LDA run on Ca2BiF7 (Imm2), compare: mixture finished: V_LDA = 12.15 Å3/atom, LDA formation energy = -3.542 eV atom⁻¹
PET-OMAD-S (machine-learned potential) run on Mo₂RuCuAl₈ (Pmm2, #25) finished: volume per atom = 17.5 Å3/atom
PBE run on YBCO (Ba2YCu3O7) finished: volume per atom = 13.6 Å3/atom [experiment: volume 13.24 Å³/atom (diffraction)]
LDA run on CuCd (P4/mmm, #123), on the lattice of PdCd (remark: doubtful) finished: Fermi-surface average of v_F = 13.97 10⁵ m/s
an independent-particle absorption spectrum (r²SCAN+rVV10, shifted to HSE06's gap) run on Cs₂NiAs₂ (Cmcm, #63) finished: birefringence Δn at 589 nm = 1.270, refractive index n (λ = 589 nm) = 3.69, calculated absorption onset relative to the band gap = 0.20 eV
r2SCAN run on KBr·2H₂O (I-42d, #122) finished: theoretical density = 2.20 g/cm3, energy relative to competing phases = 36 meV atom⁻¹, E_coh = 3.40 eV atom⁻¹
r²SCAN+U run on NiCrO₄ (Cmcm, #63) finished: shear elastic modulus = 54 GPa, elastic modulus = 133 GPa
rVV10 run on ZnI₂ (P4₂/nmc, #137), two-dimensional crystal, 3 layers finished: cleaving energy = 0.28 J/m^2
r2SCAN run on YBO3 (Cm) finished: theoretical density = 4.56 g/cm3, E_coh = 7.06 eV atom⁻¹
PBEsol, with polar phonons by Feynman's polaron run on MgZrN₂ (R-3m, #166) finished: phonon-renormalised electron mass (Fröhlich polaron) = 0.401 m_e
mBJ run on MgSiSe₃ (R-3, #148) finished: calculated direct band gap = 1.629 eV
r²SCAN+rVV10 run on WO₂I₂ (Imm2, #44) finished: formation enthalpy = -1.35 eV atom⁻¹
PBEsol run on cubic ZnSe, -1.5% biaxial strain in the (001) plane (remark: without LO-TO splitting) finished: highest phonon wavenumber at q = 0 (without LO–TO splitting) = 215 cm^-1 [experiment: unstrained ZnSe (zinc blende, F-43m): highest zone-centre phonon 205 cm⁻¹ (powder, 300 K, Raman scattering)]
the RPA on the volume (on PBEsol's orbitals) run on WZ GaAs finished: equilibrium volume V_0 within the random phase approximation (RPA) = 22.84 Å3/atom [experiment: GaAs (F-43m): volume 22.59 Å³/atom (diffraction)]
r2SCAN run on Zr₅SnSb₃ (P6₃/mcm, #193) finished: formation enthalpy = -0.76 eV atom⁻¹
r2SCAN run on YRhGe₂ (Immm, #71) finished: theoretical density = 7.44 g/cm3, energy relative to competing phases = -13 meV atom⁻¹, E_coh = 5.23 eV atom⁻¹, electronic density of states at the Fermi level N(E_F) = 0.25 per eV per atom